{"compound": "TlCu2Bi", "space_group": "Pmmn", "method": "hybrid DFT (HSE06)", "lowest optical phonon at the zone centre (negative if imaginary) [cm⁻¹]": 33.42}
{"compound": "Cu2CdGeSe2S2", "space_group": "C2", "method": "DFT (r2SCAN)", "electronic permittivity": 9.61}
{"compound": "Hg2As3P", "space_group": "C2", "system": "(100) surface", "method": "DFT (r2SCAN)", "surface energy [J/m2]": 0.5}
{"compound": "AuRh7", "space_group": "Fm-3m, #225", "method": "mBEEF", "volume [Å³/atom]": 14}
{"compound": "In2Ga3As2Sb3", "space_group": "R3m", "system": "+1% biaxial strain in the (10-10) plane", "method": "GAM", "volume [Å³/atom]": 32}
{"compound": "TiIr", "space_group": "Cmcm, #63", "experiment": "TiIr (P4/mmm): volume = 14.74 Å³/atom (diffraction)", "method": "OFR2", "volume [Å³/atom]": 15}
{"compound": "LaAgGa2", "space_group": "R-3m, #166", "method": "AM05", "lowest optical phonon at the zone centre (negative if imaginary) [cm⁻¹]": 92.66}
{"compound": "MgCd3S2Se2", "space_group": "R3m", "system": "at 1.5 GPa", "method": "DFT-PBEsol", "volume [Å³/atom]": 25}